Simulation summary

Within DFT-r2SCAN, monoclinic Sc$_3$B$_2$Al$_3$N$_8$ in #6 is found to have an average volume per atom of 11 Å3/atom.

tetragonal ThRe2Ge2 in I4/mmm, No. 139 was studied in DFT-r2SCAN, where its mass per unit volume equals 13.31 g cm⁻³, its crystal binding energy relative to isolated atoms equals 5.99 eV per atom and its total density of states (TDOS) at E$_F$ equals 0.896 per eV per atom.

trigonal scandium indium aluminum nitride (ScInAlN$_3$) in #156 (under uniaxial strain of +3% in the [0001] direction, other dimensions fixed) was studied in PET-OMat-S (machine-learned potential), where its wavenumber of the lowest-lying optical phonon at the Brillouin zone centre (negative if imaginary) equals 108.2 cm^-1.

Within r2SCAN+rVV10, trigonal barium bismuth oxide (BaBi$_2$O$_6$) in #162 is found to have a net magnetization of 0.0 μB/atom.

rhombohedral PbSiP$_2$ in #160 (under 1 GPa) was studied in PBE+D3(BJ), where its wavenumber of the lowest-lying optical phonon at the Brillouin zone centre (negative if imaginary) equals 58.93 cm^-1.

Within DFT-PBEsol, anti-NiAs-type NbN (under 4 GPa) is found to have a volume change of -1.137 %.

SrCaPd4P4 in Cmmm was studied in DFT-PBEsol, where its longitudinal sound velocity v$_l$ (polycrystalline) equals 5.401 km s⁻¹, its speed of sound (shear waves, polycrystal) equals 2.858 km s⁻¹ and its Θ$_D$ (elastic) equals 371.8 K.

tetragonal tantalum nickel boride (TaNi$_2$B$_2$) in #139 was studied in DFT-r2SCAN (remark: the magnetic order is undecided), where its maximum local magnetic moment equals 0.16 Bohr magnetons, its saturation magnetization equals 0.00 T, its magnitude of the spin polarisation P at the Fermi energy equals 0.0 % and its lowest energy among non-FM spin configurations, referenced to FM equals -0.9 meV per magnetic atom.

tetragonal strontium molybdenum selenide (SrMoSe$_4$) in #88 was studied in DFT-PBEsol, where its calculated energy gap equals 0.2 eV.

Within DFT-PBE, trigonal rubidium manganese iodide (Rb$_2$MnI$_6$) in #164 is found to have a ΔH$_f$ of -0.8 eV per atom.

In experiments on unstrained B6P (rhombohedral, R-3m), the thermal conductivity is 0.38 W/(cm K). In experiments on unstrained B6P (boron carbide type, R-3m), the thermal conductivity is 38 W/(m K) (polycrystal, 300 K). Within DFT-PBEsol, rhombohedral B$_6$P in #166 (under biaxial strain of +1.2% in the (0001) plane) is found to have a wavenumber of the lowest-lying optical phonon at the Brillouin zone centre (negative if imaginary) of 322.3 cm^-1, an average κ$_L$ at 300 K of 178.1 W/(m·K), a lattice thermal conductivity perpendicular to the c axis at 300 K of 185.0 W/(m·K), a κ$_{ph}$ ∥ c at 300 K of 164.2 W/(m·K) and an average lattice thermal conductivity of the isotopically pure crystal at 300 K of 198.8 W/(m·K).

As measured, NiBi3 (Pnma) has a formation enthalpy of -8.001 kJ/mol (298.15 K, solution calorimetry in liquid Bi). orthorhombic NiBi$_3$ intermetallic in #62 (compare: mixture) was studied in RPBE, where its volume calculated with the RPBE functional equals 29.33 Å3/atom and its energy of formation E$_f$ at the RPBE level equals -0.016 eV per atom.